The (100) surface of Ag3TaTe4 (space group P-43m) was studied in r2SCAN, where its γ$_{surf}$ equals 0.3 J m⁻².

NbPd$_2$Pt$_3$ (space group #11) was studied in r2SCAN, where its principal component of the electric field gradient at the niobium site equals 3.60 ×10²¹ V/m², its niobium electric field gradient (EFG) asymmetry parameter equals 0.09, its unsigned quadrupole coupling constant (QCC) of Nb equals 27.8 MHz and its position of the highest-frequency peak in the niobium NQR spectrum equals 4.63 MHz.

Within a dielectric-dependent hybrid with spin–orbit coupling, the junction between La$_{0.5}$Y$_{0.5}$ScO$_3$ and Sr$_{0.5}$Pb$_{0.5}$TiO$_3$ on a (001) Sr$_{0.5}$Pb$_{0.5}$TiO$_3$ substrate is found to have a valence band step from Sr$_{0.5}$Pb$_{0.5}$TiO$_3$ to La$_{0.5}$Y$_{0.5}$ScO$_3$ of -0.992 eV, a theoretical bandgap of La$_{0.5}$Y$_{0.5}$ScO$_3$ of 6.364 eV and a theoretical bandgap of Sr$_{0.5}$Pb$_{0.5}$TiO$_3$ of 2.560 eV.

A Va$_\text{Mg}^{×}$ center in ordered MgSe$_{0.5}$S$_{0.5}$ (space group #166) (Mg-rich) was studied in r2SCAN, where its ΔE$_f$ equals 4.9 eV.

La3Ru2Ga7 (space group Cmmm) was studied in r2SCAN, where its imaginary dielectric function ε$_2$ (interband only) at 0.5 eV equals 36, its imaginary dielectric function ε$_2$ (interband only) at 0.75 eV equals 34, its imaginary dielectric function ε$_2$ (interband only) at 1 eV equals 24, its imaginary dielectric function ε$_2$ (interband only) at 1.25 eV equals 20, its imaginary dielectric function ε$_2$ (interband only) at 1.5 eV equals 20 and its imaginary dielectric function ε$_2$ (interband only) at 2 eV equals 20.

perovskite HfS$_3$Sr (space group #62) was studied in r²SCAN with spin–orbit coupling, where its valence-band spin-splitting energy equals 0.00 meV, its spin-splitting coefficient α$_{VB}$ equals 0.00 eV Å, its conduction-band spin splitting Δ$_c$ equals 0.00 meV and its spin-splitting coefficient α$_{CB}$ equals 0.00 eV Å.

L21 AlCu$_2$Mn was studied in r2SCAN, where its magnetic moment equals 0.9 μB/atom. Measurements on it find a saturation moment per atom of 0.9 μB (single crystal, 4 K, vibrating sample magnetometer).

Within r²SCAN, for the best-conducting or the mean polarisation, BMn$_3$ (space group #63) (remark: above a zero of ε1 at 0.22 eV that is too damped to count) is found to have a ħω_p of the lowest plasmon (most conductive polarisation or polarisation average) of 14.72 eV.

Within SCAN, a Li$_\text{Nb}$ center (3-fold site) in AlC$_3$Nb$_4$ MAX phase (12.5% Li) is found to have a D(E) averaged from about 0.4 eV below to about 0.4 eV above E$_F$ of 0.305 states/eV per atom.

Within r2SCAN, Au$_3$La$_3$Zn (space group #12) is found to have a principal component of the electric field gradient at the zinc site of 5.07 ×10²¹ V/m², a zinc electric field gradient (EFG) asymmetry parameter of 0.28, an unsigned quadrupole coupling constant (QCC) of Zn of 15.0 MHz and a position of the highest-frequency peak in the zinc NQR spectrum of 4.42 MHz.

A Ce$_\text{La}$ center in pyrochlore-type La$_2$O$_7$Zr$_2$ was studied in r²SCAN with HSE06 band edges, where its luminescence band width at 300 K for capture of a hole by the defect with charge 0 equals 0.59 eV.

Within HSE06, β-SrCN2 (space group R-3m) is found to have a theoretical energy gap of 4.4 eV.

Within r²SCAN+rVV10, AgBiSn$_2$ (space group #166) is found to have a minimum silver–tin bond distance d$_{min}$ of 2.99 Å and a minimum tin–bismuth bond distance d$_{min}$ of 3.17 Å.

Within r2SCAN, a neutral Ba vacancy in Ba3SrTi4O12 (space group I4mm) (site 2a at 0 0 0, Ba-rich) is found to have a formation energy before geometry optimization of 10.22 eV and a ΔM$_{tot}$ of 1.9 μ_B.

Within r²SCAN+rVV10, AsGaSeSi (space group #160) is found to have a magnetic moment of 0.0 μB/atom.

Within r2SCAN, ScCuZn3 (space group P21/m) is found to have an occupation n_3d per Sc atom of 2.1, an occupied Sc 3d band centre relative to E$_F$ of -2.00 eV, an occupation n_3d per Cu atom of 9.7, an occupied Cu 3d band centre relative to E$_F$ of -3.69 eV, an occupation n_3d per Zn atom of 10 and an occupied Zn 3d band centre relative to E$_F$ of -7.62 eV.